[HSE06] λ-Ta2O5: computed min. direct gap = 3.77 eV, ρ = 8.53 g/cm³, energy relative to the most stable decomposition products = 22 meV/atom; vs experiment: Ta2O5 (Amm2): band gap = 4.0 eV (powder, diffuse reflectance); Ta2O5 (orthorhombic): density = 8.02 g/cm³ (theoretical density)